## LiCdPS4 (I-4, no. 82)
HSE06 results
V/N: 24 Å3/atom

## Ti2Si2WC5 (P3m1, no. 156)
r²SCAN results
V/N: 12 Å3/atom

## LiTlPuCl6 (P-31c, no. 163)
r²SCAN+rVV10 results
V/N: 29 Å3/atom

## VCr7 (I4/mmm, no. 139), at 2 GPa
HSE06 results
V/N: 11 Å3/atom

## NaPm(SeO4)2 (I-4m2, no. 119)
r²SCAN results
V/N: 14 Å3/atom

## Te2SeSO8 (Cm, no. 8), -0.5% uniaxial strain along [010]
GGA-PBEsol results
V/N: 15 Å3/atom

## Cd2CuC10N4O8H14Cl4 (P-1, no. 2)
PET-OMat-S (machine-learned potential) results
V/N: 13 Å3/atom
experiment: volume 12.39 Å³/atom (190 K, diffraction)

## ordered Y2Co2In0.5Ga0.5 (C2, no. 5)
r²SCAN+rVV10 results
V/N: 19 Å3/atom

## Sc2SiGeSe6 (R3)
rVV10 results
V/N: 25 Å3/atom

## NdAuAs2 (Pnma, no. 62)
r²SCAN results
V/N: 22 Å3/atom

## LiBaAs (P4/nmm, no. 129)
vdW-DF3-opt1 results
V/N: 26 Å3/atom

## Zr2FeIr (Fm-3m, no. 225)
r²SCAN results
V/N: 17 Å3/atom

## Mg2UMoO6 (R3)
r²SCAN+U results
V/N: 12 Å3/atom

## C19H15BrO3 (P-1, no. 2)
r²SCAN+rVV10 results
V/N: 10 Å3/atom

## Cu2HgSnTe3Se (Cm, no. 8)
r²SCAN results
V/N: 29 Å3/atom

## TiCu2 (P6_3/mmc, no. 194)
GGA-PBEsol results
V/N: 13 Å3/atom

## FeCoGa2 (I4/mmm, no. 139)
r²SCAN results
V/N: 12 Å3/atom

## RbFeIrAs2 (I-4m2, no. 119)
r²SCAN results
V/N: 22 Å3/atom

## BaY4Zn5 (P4/mmm, no. 123)
r²SCAN results
V/N: 24 Å3/atom

## NaAu3ZrTe4 (P-43m, no. 215)
r²SCAN results
V/N: 31 Å3/atom

## MnW3Co8 (P-4m2, no. 115)
r²SCAN results
V/N: 12 Å3/atom

## ordered Cs0.25Rb0.5Li0.25Br (Cmcm, no. 63)
r²SCAN+rVV10 results
V/N: 38 Å3/atom

## Ga2AlP2Sb (P3m1, no. 156)
r²SCAN results
V/N: 23 Å3/atom

## cubic calcium titanate
LDA results
V/N: 11 Å3/atom
experiment: CaTiO3 (Pnma): volume 11.17 Å³/atom (diffraction)